Calculated properties

PBEsol+DMFT predicts that intermetallic Co₃Ni (space group P-6m2) has an electronic heat capacity coefficient γ of 59.56 mJ/(mol K²). PBEsol+DMFT gives MoSnS₂Te₂ (space group P-3m1) an electronic heat capacity coefficient γ of 6.438 mJ/(mol K²). PBEsol+DMFT gives the nickel antimonide Ni₃Sb₄ (space group C2/m) (at 2.5 GPa) an electronic heat capacity coefficient γ of 8.512 mJ/(mol K²). PBEsol+DMFT gives Cu3Au-type Ni₃Sn (+1% biaxial strain in the (001) plane, other dimensions held) an electronic heat capacity coefficient γ of 9.388 mJ/(mol K²). When Ni3Sn (P63/mmc) is measured, the Sommerfeld coefficient is 9 mJ/(mol K²) (from the heat capacity, on a polycrystal).